According to r²SCAN, Rb4GaI5 (space group I4, tetragonal) has a theoretical direct gap Eg,dir of 3.643 eV. According to HISS, Na2MgGeTe4 (space group I-42m, tetragonal) has a theoretical direct gap Eg,dir of 1.282 eV. At the HSE06 level, the (110) surface of Ba2CdTeO6 (space group Fm-3m) (8.8 Å film) shows a theoretical direct gap Eg,dir of 2.454 eV. Experiment gives bulk Ba2CdTeO6 (I4/m) a band gap of 3.3 eV (powder, diffuse reflectance). According to GW (G₀W₀@r2SCAN), ordered Mg0.25Hg0.75S (space group R3m, rhombohedral) (in the unit cell of MgCd3S4) has a theoretical direct gap Eg,dir of 0.799 eV. At the HISS+SOC level, LaTeF (space group P63/mmc) (on the lattice of LaSeF) shows a theoretical direct gap Eg,dir of 1.401 eV. According to HSE06, MgGeS2 (space group P63mc) has a theoretical direct gap Eg,dir of 2.864 eV. At the DD-RSH-CAM level, MgCdSSe (space group R3m) shows a theoretical direct gap Eg,dir of 2.822 eV. At the DD-PBE0 level, Rb2AsF5 (space group I4mm, tetragonal) (in the unit cell of Cs2AsF5) shows a theoretical direct gap Eg,dir of 9.290 eV. At the optB88-vdW level, ordered Hg0.5Zn0.5S (space group Pna21, orthorhombic) (biaxially strained by -1% in the (001) plane) shows a theoretical direct gap Eg,dir of 0.666 eV. According to HSE06, ZnSnAsSb (space group I212121, orthorhombic) has a theoretical direct gap Eg,dir of 0.256 eV. According to r²SCAN, Fr2KScI6 (space group Fm-3m, cubic) has a theoretical direct gap Eg,dir of 2.731 eV. At the r²SCAN level, cotunnite-type cadmium difluoride (biaxially strained by +3% in the (010) plane) shows a theoretical direct gap Eg,dir of 3.591 eV. Experiment gives unstrained CdF2 (Fm-3m) a smallest direct gap of 8.4 eV.